TiScO3 (Pnma) | r2SCAN+U, harmonic | ratio of upper to lower edge of the lowest phonon band gap (r2SCAN+U, 1 if no gap) 1 | E_ZPE (r²SCAN+U) 66.7 meV/atom | S_vib (298 K, r2SCAN+U) 90.5 J/(mol K)
FeSr4O5 (Pmmm) | harmonic phonons (r2SCAN+U+rVV10, with PBEsol+U's Born charges) | ratio of upper to lower edge of the lowest phonon band gap (r2SCAN+U, 1 if no gap) 1.21 | E_ZPE (r²SCAN+U) 45.3 meV/atom | S_vib (298 K, r2SCAN+U) 262 J/(mol K) | r2SCAN+U harmonic constant-volume heat capacity at 298 K 218 J/(mol K)
double perovskite MoCoBa2O6 | harmonic phonons (r2SCAN+U, with PBE+U's Born charges) | ratio of upper to lower edge of the lowest phonon band gap (r2SCAN+U, 1 if no gap) 1.08 | E_ZPE (r²SCAN+U) 56.5 meV/atom | S_vib (298 K, r2SCAN+U) 231 J/(mol K) | r2SCAN+U harmonic constant-volume heat capacity at 298 K 203 J/(mol K)
Ce2O3 (P-3m1) | harmonic phonons (r2SCAN+U, with PBEsol+U's Born charges) | ratio of upper to lower edge of the lowest phonon band gap (r2SCAN+U, 1 if no gap) 1 | E_ZPE (r²SCAN+U) 47.0 meV/atom | S_vib (298 K, r2SCAN+U) 132.0 J/(mol K) | r2SCAN+U harmonic constant-volume heat capacity at 298 K 107.5 J/(mol K); vs experiment: standard entropy 150.6 J/(mol K) (298 K), heat capacity 114.6 J/(mol K) (298.15 K, evaluated compilation)